First-principles data

r²SCAN run on Fe4Co4Ni5 [I4/m] finished: shear elastic modulus = 83.8 GPa, E-modulus = 221 GPa, Poisson's ratio ν = 0.32, volumetric mass density = 8.72 g/cm3, incompressibility K = 202 GPa, elastic anisotropy index Aᵁ = 1.8
r²SCAN run on LaMgPd₂Al [P4/nmm] finished: shear elastic modulus = 19.4 GPa, E-modulus = 53.9 GPa, Poisson's ratio ν = 0.39, volumetric mass density = 6.45 g/cm3, incompressibility K = 81.8 GPa, elastic anisotropy index Aᵁ = 0.23
r2SCAN+U run on NaCaMn2(HPO4)2(PO4) [C2/c] finished: shear elastic modulus = 39.9 GPa, E-modulus = 104 GPa, Poisson's ratio ν = 0.30, volumetric mass density = 3.23 g/cm3, incompressibility K = 87.4 GPa, elastic anisotropy index Aᵁ = 0.40
r²SCAN run on Sr₅Ag₂ [C2/c] finished: shear elastic modulus = 6.6 GPa, E-modulus = 17.7 GPa, Poisson's ratio ν = 0.34, volumetric mass density = 3.74 g/cm3, incompressibility K = 17.8 GPa, elastic anisotropy index Aᵁ = 2.7
r2SCAN+rVV10 run on NiPSe₃ [C2/m] finished: shear elastic modulus = 22.1 GPa, E-modulus = 55.0 GPa, Poisson's ratio ν = 0.24, volumetric mass density = 5.05 g/cm3, incompressibility K = 27.7 GPa, elastic anisotropy index Aᵁ = 5.6
r²SCAN run on Ga₂SiF₆ [Pnnm] finished: shear elastic modulus = 5.8 GPa, E-modulus = 15.4 GPa, Poisson's ratio ν = 0.32, volumetric mass density = 3.05 g/cm3, incompressibility K = 13.1 GPa, elastic anisotropy index Aᵁ = 1.2
r²SCAN run on BaTaO₃ [P6₃/mmc] finished: shear elastic modulus = 63 GPa, E-modulus = 164 GPa
r²SCAN run on LaCu2Sn [Pmmn] finished: shear elastic modulus = 32.2 GPa, E-modulus = 84.9 GPa, Poisson's ratio ν = 0.32, volumetric mass density = 7.60 g/cm3, incompressibility K = 76.6 GPa, elastic anisotropy index Aᵁ = 0.42
r²SCAN run on half-Heusler MgAgSb finished: shear elastic modulus = 21 GPa, E-modulus = 57 GPa [measured: MgAgSb (I-4c2): Young's modulus = 55 GPa (polycrystal, nanostructure, indentation)]
r²SCAN run on Hf₃Fe₈Ge [R3m] finished: shear elastic modulus = 78.5 GPa, E-modulus = 202 GPa, Poisson's ratio ν = 0.29, volumetric mass density = 10.4 g/cm3, incompressibility K = 158 GPa, elastic anisotropy index Aᵁ = 0.19
r2SCAN+U run on Na2Li4Co2O5 [Pmn21] finished: shear elastic modulus = 30 GPa, E-modulus = 79 GPa
r²SCAN run on ScSn [Cmcm] finished: shear elastic modulus = 32.9 GPa, E-modulus = 86.3 GPa, Poisson's ratio ν = 0.31, volumetric mass density = 5.72 g/cm3, incompressibility K = 75.6 GPa, elastic anisotropy index Aᵁ = 3.7
r2SCAN+rVV10 run on Ti2AlN [P63/mmc] finished: shear elastic modulus = 132 GPa, E-modulus = 315 GPa [measured: shear modulus = 120 GPa (speed of sound), Young's modulus = 286 GPa (MAX phase, hexagonal)]
r2SCAN+rVV10 run on C₆H₁₂N₂O₄Pd [P-1] finished: shear elastic modulus = 6.9 GPa, E-modulus = 18.4 GPa, Poisson's ratio ν = 0.33, volumetric mass density = 2.27 g/cm3, incompressibility K = 17.0 GPa, elastic anisotropy index Aᵁ = 3.4
r²SCAN run on La2Ir5B4 [Fmmm] finished: shear elastic modulus = 120 GPa, E-modulus = 304 GPa
r2SCAN+U run on Ca₄Fe₃CrO₁₀ [P2₁/c] finished: shear elastic modulus = 62.6 GPa, E-modulus = 164 GPa, Poisson's ratio ν = 0.31, volumetric mass density = 4.05 g/cm3, incompressibility K = 140 GPa, elastic anisotropy index Aᵁ = 0.04
r²SCAN run on SrLaIr [Pnma] finished: shear elastic modulus = 14 GPa, E-modulus = 39 GPa
r²SCAN run on Cr₂Os₇C [P-6m2] finished: shear elastic modulus = 237 GPa, E-modulus = 579 GPa
r²SCAN run on Zr₆PtIn [Pm-3] finished: shear elastic modulus = 43.9 GPa, E-modulus = 117 GPa, Poisson's ratio ν = 0.33, volumetric mass density = 8.40 g/cm3, incompressibility K = 117 GPa, elastic anisotropy index Aᵁ = 0.68
r²SCAN run on CaTi₂Ga₄ [I4/mmm] finished: shear elastic modulus = 52.3 GPa, E-modulus = 131 GPa, Poisson's ratio ν = 0.25, volumetric mass density = 5.49 g/cm3, incompressibility K = 87.9 GPa, elastic anisotropy index Aᵁ = 0.38
r2SCAN+rVV10 run on C12H12FNO3 [P-1] finished: shear elastic modulus = 5.4 GPa, E-modulus = 14.3 GPa, Poisson's ratio ν = 0.31, volumetric mass density = 1.51 g/cm3, incompressibility K = 11.5 GPa, elastic anisotropy index Aᵁ = 15
r2SCAN+rVV10 run on CaSn₂F₆ [P-1] finished: shear elastic modulus = 17 GPa, E-modulus = 42 GPa
r²SCAN run on SrMg₂Ag₂ [I4/mmm] finished: shear elastic modulus = 15.2 GPa, E-modulus = 40.7 GPa, Poisson's ratio ν = 0.34, volumetric mass density = 4.70 g/cm3, incompressibility K = 43.0 GPa, elastic anisotropy index Aᵁ = 0.53
r2SCAN+U run on Ni₃Fe(PO₄)₄ [Pm] finished: shear elastic modulus = 55.9 GPa, E-modulus = 130 GPa, Poisson's ratio ν = 0.16, volumetric mass density = 3.93 g/cm3, incompressibility K = 64.4 GPa, elastic anisotropy index Aᵁ = 0.25